Sc2Sb (P4/nmm, Z = 2, 293 K, diffraction) by measurement -> unit-cell volume 138.6 Å³
C5H10O5N2 (C2/c, 88 atoms per cell, 150 K, diffraction) by measurement -> unit-cell volume 782.9 Å³
MgTl (CsCl type, Pm-3m, 2 atoms per cell, 298 K) by measurement -> unit-cell volume 48.23 Å³
MnH8C2S2N2O4 (P21/c, Z = 2, diffraction) by measurement -> unit-cell volume 496.2 Å³
CeVO4 (I41/a, 24 atoms per cell, X-ray diffraction) by measurement -> unit-cell volume 316.1 Å³
TmCuAs2 (P4/nmm, 8 atoms per cell, 295 K, diffraction) by measurement -> unit-cell volume 145.2 Å³
NdSi2Ru2 (I4/mmm, 10 atoms per cell, diffraction) by measurement -> unit-cell volume 170 Å³
NaMo2P3O13 (P-1, Z = 2, diffraction) by measurement -> unit-cell volume 493.1 Å³